We ran WC on γ-VH2 (Fm-3m) (biaxial ε_∥ = -1.5%, (001) plane) and found that its electronic DOS in a window of about ±0.2 eV centered on the Fermi energy is 0.448 states/eV per atom, its ⟨v_F⟩ is 3.576 10⁵ m/s, its direction-averaged Drude plasma frequency is 5.218 eV, its free-carrier plasma energy in the ab plane is 5.117 eV, its ω_p ∥ c is 5.414 eV and its product of resistivity and electron mean free path, averaged over directions is 7.000 10⁻¹⁶ Ω m².

We ran PBEsol on B1 HfN (+3% uniaxial deformation along [001], cell otherwise fixed) and found that its electronic DOS in a window of about ±0.2 eV centered on the Fermi energy is 0.313 states/eV per atom, its ⟨v_F⟩ is 10.53 10⁵ m/s, its direction-averaged Drude plasma frequency is 9.101 eV, its free-carrier plasma energy in the ab plane is 9.211 eV, its ω_p ∥ c is 8.878 eV and its product of resistivity and electron mean free path, averaged over directions is 6.656 10⁻¹⁶ Ω m². As measured, HfN (Fm-3m) has a plasma energy of 8.09 eV (film, 295 K, Drude-Lorentz fit to published optical spectra) and a plasma energy of 8.01 eV (film, 295 K, Drude-Lorentz fit to published optical spectra).

We ran r2SCAN on NiCuAl (Imm2) and found that its electronic DOS in a window of about ±0.2 eV centered on the Fermi energy is 0.438 states/eV per atom and its ⟨v_F⟩ is 6.520 10⁵ m/s.

We ran vdW-DF on RuCoSi2 (P4/mmm) and found that its electronic DOS in a window of about ±0.2 eV centered on the Fermi energy is 0.509 states/eV per atom and its ⟨v_F⟩ is 3.647 10⁵ m/s.

We ran rev-vdW-DF2 on TaRuRhCu (P4mm) (using the TaRuRhAl cell parameters) and found that its electronic DOS in a window of about ±0.2 eV centered on the Fermi energy is 0.512 states/eV per atom and its ⟨v_F⟩ is 3.891 10⁵ m/s.

We ran LAK on ScAuAl (P6_3mc) and found that its electronic DOS in a window of about ±0.2 eV centered on the Fermi energy is 0.450 states/eV per atom.

When Ta3TiC2 (P3m1) is calculated with r2SCAN, the electronic DOS in a window of about ±0.2 eV centered on the Fermi energy is 0.526 states/eV per atom.

When a sheet of TaSnSe4 (+4.8% biaxial strain in its plane) is calculated with PBEsol, the electronic DOS in a window of about ±0.2 eV centered on the Fermi energy is 0.299 states/eV per atom, the strain energy per atom is 38.66 meV/atom and the mean in-plane stress (σ_xx + σ_yy)/2 (negative in compression) is 2.975 N/m.

When PtGe (P6_3mc) is calculated with SCAN (remark: doubtful), the electronic DOS in a window of about ±0.2 eV centered on the Fermi energy is 0.306 states/eV per atom and the ⟨v_F⟩ is 6.341 10⁵ m/s.

When fluorite-type LuH2 (biaxial ε_∥ = +2.25%, (001) plane) is calculated with LDA (VWN)+SOC, the electronic DOS in a window of about ±0.2 eV centered on the Fermi energy is 0.203 states/eV per atom and the ⟨v_F⟩ is 6.908 10⁵ m/s.

When zinc blende Sn0.5Ge0.5 is calculated with RPBE, the electronic DOS in a window of about ±0.2 eV centered on the Fermi energy is 0.025 states/eV per atom.

When ZnSe (P6_3/mmc) is calculated with PBE (remark: doubtful), the electronic DOS in a window of about ±0.2 eV centered on the Fermi energy is 0.092 states/eV per atom.

When the (110) face of NbMoCr2N2 (P4mm) (8.5 Å thick film) is calculated with PBE (remark: doubtful), the electronic DOS in a window of about ±0.2 eV centered on the Fermi energy is 0.678 states/eV per atom.

When LaRu2P2 (I4/mmm) is calculated with r2SCAN, the electronic DOS in a window of about ±0.2 eV centered on the Fermi energy is 0.451 states/eV per atom.

We ran PBE on LaAuGe (P6_3mc) (remark: doubtful) and found that its electronic DOS in a window of about ±0.2 eV centered on the Fermi energy is 0.178 states/eV per atom.

We ran PBE+rVV10L on hcp Re (P6_3/mmc) and found that its electronic DOS in a window of about ±0.2 eV centered on the Fermi energy is 0.800 states/eV per atom.

We ran LDA on Li2AgSn (F-43m) and found that its electronic DOS in a window of about ±0.2 eV centered on the Fermi energy is 0.251 states/eV per atom and its ⟨v_F⟩ is 10.44 10⁵ m/s.

When fluorite-type PtGa2 (Fm-3m) (under +2.25% shear between [110] and [001]) is calculated with PBEsol, the electronic DOS in a window of about ±0.2 eV centered on the Fermi energy is 0.385 states/eV per atom, the ⟨v_F⟩ is 10.41 10⁵ m/s, the direction-averaged Drude plasma frequency is 8.260 eV, the product of resistivity and electron mean free path, averaged over directions is 8.107 10⁻¹⁶ Ω m², the strain energy per atom is 0.904 meV/atom and the shear component of the stress tensor is 0.720 GPa.

We ran PBEsol+SOC on YIr2Si2 (I4/mmm) and found that its electronic DOS in a window of about ±0.2 eV centered on the Fermi energy is 0.349 states/eV per atom.

When rock salt YSe (Fm-3m) is calculated with PBE, the electronic DOS in a window of about ±0.2 eV centered on the Fermi energy is 0.516 states/eV per atom, the ⟨v_F⟩ is 8.149 10⁵ m/s, the direction-averaged Drude plasma frequency is 6.316 eV and the product of resistivity and electron mean free path, averaged over directions is 10.82 10⁻¹⁶ Ω m².

When Zr2RuC (P6_3/mmc) is calculated with r2SCAN, the electronic DOS in a window of about ±0.2 eV centered on the Fermi energy is 0.661 states/eV per atom, the modulus of rigidity (Hill average) is 80.70 GPa, the Young's modulus E in the Hill approximation is 211.1 GPa, the c11 is 301.7 GPa, the c12 is 94.43 GPa and the c13 is 132.3 GPa.

When AlB2-type TiB2 (P6/mmm) is calculated with PBEsol, the electronic DOS in a window of about ±0.2 eV centered on the Fermi energy is 0.124 states/eV per atom, the direction-averaged Drude plasma frequency is 3.580 eV, the free-carrier plasma energy in the ab plane is 3.699 eV, the product of resistivity and electron mean free path, averaged over directions is 23.35 10⁻¹⁶ Ω m², the in-plane ρ_0 × λ (⊥ c) is 21.29 10⁻¹⁶ Ω m² and the ρλ product along [001] is 28.94 10⁻¹⁶ Ω m².

We ran vdW-DF-cx on Ti2AlGaO6 (R3) (biaxial ε_∥ = +3%, (0001) plane) and found that its electronic DOS in a window of about ±0.2 eV centered on the Fermi energy is 0.464 states/eV per atom, its spin polarisation of the electronic states near the Fermi level is 98.94 % and its largest on-site spin moment is 0.897 Bohr magnetons.

We ran WC on 3R-CaSi2 (R-3m) and found that its electronic DOS in a window of about ±0.2 eV centered on the Fermi energy is 0.248 states/eV per atom and its ⟨v_F⟩ is 4.073 10⁵ m/s.